Calculations on rhombohedral ordered ZnS$_{0.2}$Se$_{0.6}$Te$_{0.2}$ in R3m, no. 160 with HSE06 yield a theoretical E$_g$ of 1.36 eV.
With HSE06, we obtain for tetradymite-type Bi2Te2Se in R-3m a theoretical E$_g$ of 0.71 eV. Measurements on it find a band gap of 0.3 eV (n-type).
Calculations on monoclinic Br$_8$EuFe$_2$ in C2/m, no. 12 with r2SCAN+U+rVV10 yield a theoretical E$_g$ of 0.11 eV.
Calculations on Co2PdCu2 in C2/m (spins parallel) with OFR2 yield a theoretical E$_g$ of 0.00 eV.
Calculations on orthorhombic BaRuY$_3$ (001) in Pmma, no. 51 (film thickness 13.3 Å) with r2SCAN yield a theoretical E$_g$ of 0.00 eV.
Calculations on tetragonal CaInOSr$_2$ in P4/mmm, no. 123 with HSE12s yield a theoretical E$_g$ of 0.00 eV.
Calculations on tetragonal Mn$_5$Nb$_4$V in P4/mmm, no. 123 with AM05 yield a theoretical E$_g$ of 0.00 eV.
Calculations on orthorhombic As$_3$CsHgZn$_3$ in Pmm2, no. 25 with LDA yield a theoretical E$_g$ of 0.00 eV.
Calculations on trigonal Al$_2$C$_2$HfV$_3$ in P3m1, no. 156 with BLYP yield a theoretical E$_g$ of 0.00 eV.
Calculations on rhombohedral Fe$_8$Hf$_3$Sn in R3m, no. 160 with HSE06 yield a theoretical E$_g$ of 0.00 eV.
Calculations on monoclinic C$_3$N$_6$Sn$_2$Zn in C2/m, no. 12 (external pressure of 16 GPa) with rev-vdW-DF2 yield a theoretical E$_g$ of 0.00 eV.
With LDA+U, we obtain for LaRu₂Si₂ in I4/mmm, tetragonal (same cell size and shape as URu₂Si₂) a theoretical E$_g$ of 0.00 eV. When unstrained LaRu2Si2 (ThCr2Si2 type, I4/mmm) is measured, the band gap is 0 eV (a metal, no gap).
With DD-RSH-CAM with spin-orbit coupling, we obtain for beta-Ag$_2$MoO$_4$ (r2SCAN-optimized structure) a theoretical E$_g$ of 4.62 eV. Experimentally, it has an optical gap of 3.38 eV (the highest of five samples, the lowest being 3.30 eV, at an unstated temperature, by diffuse reflectance, on a powder).
Calculations on orthorhombic BrCl$_5$CsRbSn in Imm2, no. 44 with r2SCAN yield a theoretical E$_g$ of 2.69 eV.
Calculations on HfTiO4 in I41md with HSE06 yield a theoretical E$_g$ of 3.97 eV. When HfTiO4 (orthorhombic, Pbcn) is measured, the optical gap is 3.42 eV (nanostructure, nanocrystalline sputtered film, allowed indirect transition, optical transmission).
With r2SCAN, we obtain for triclinic CuNpO$_5$Sr in P$\bar{1}$, no. 2 a theoretical E$_g$ of 0.64 eV.
Calculations on hexagonal CuFe$_2$Ge in P6$_3$/mcm, no. 193 with r2SCAN yield a theoretical E$_g$ of 0.00 eV.
With r2SCAN+rVV10, we obtain for monoclinic BrCaI$_2$K in P2$_1$/m, no. 11 a theoretical E$_g$ of 4.10 eV.
Calculations on tetragonal Ni$_6$Se$_2$Sn in I4mm, no. 107 with HSE06 yield a theoretical E$_g$ of 0.00 eV.
With r2SCAN+rVV10, we obtain for trigonal Br$_6$CsPuRb in P$\bar{3}$1c, no. 163 a theoretical E$_g$ of 1.03 eV.
With PBEsol, we obtain for tetragonal GaGeMn$_2$ (100) in I4mm, no. 107 (film thickness 6.8 Å) (remark: doubtful) a theoretical E$_g$ of 0.00 eV.
With r2SCAN, we obtain for orthorhombic Nb$_2$Ni$_3$Se$_8$ in Pbam, no. 55 a theoretical E$_g$ of 0.40 eV.
Calculations on trigonal S$_3$Se$_3$Sn$_2$Zr in P3m1, no. 156 (external pressure of 2 GPa) with sX-LDA yield a theoretical E$_g$ of 0.83 eV.
Calculations on C13H19N3S2 in P-1 with HSE06 yield a theoretical E$_g$ of 2.65 eV.
Calculations on rock-salt SnTe in Fm-3m with HSE06 (remark: without spin-orbit coupling) yield a theoretical E$_g$ of 0.24 eV. As measured, SnTe (Fm-3m) has a band gap of 0.2 eV.
With LDA, we obtain for cubic AuSr$_2$ in Fm$\bar{3}$m, no. 225 a theoretical E$_g$ of 0.00 eV.
With HSE06, we obtain for monoclinic K$_2$Te$_3$Zr in P2$_1$/c, no. 14 a theoretical E$_g$ of 0.72 eV.
Calculations on monoclinic CuGe$_2$P$_3$ in Cc, no. 9 with an optimally tuned hybrid with spin-orbit coupling yield a theoretical E$_g$ of 0.49 eV. Experiment gives CuGe2P3 (phase not stated) a band gap of 0.9 eV (298 K).
With HSE06, we obtain for cubic ordered Ba$_{0.5}$Sr$_{0.5}$Sn$_2$ in F$\bar{4}$3m, no. 216 a theoretical E$_g$ of 0.00 eV.
Calculations on rhombohedral AgCaISe in R$\bar{3}$m, no. 166 with HSE06+D3 yield a theoretical E$_g$ of 2.52 eV.
With HSE06, we obtain for triclinic FeO$_6$Sc$_2$Sn in P1, no. 1 a theoretical E$_g$ of 2.67 eV.
With HSE06, we obtain for tetragonal Co$_2$PtSi$_2$ (100) in P4/mbm, no. 127 (film thickness 9.9 Å) a theoretical E$_g$ of 0.00 eV.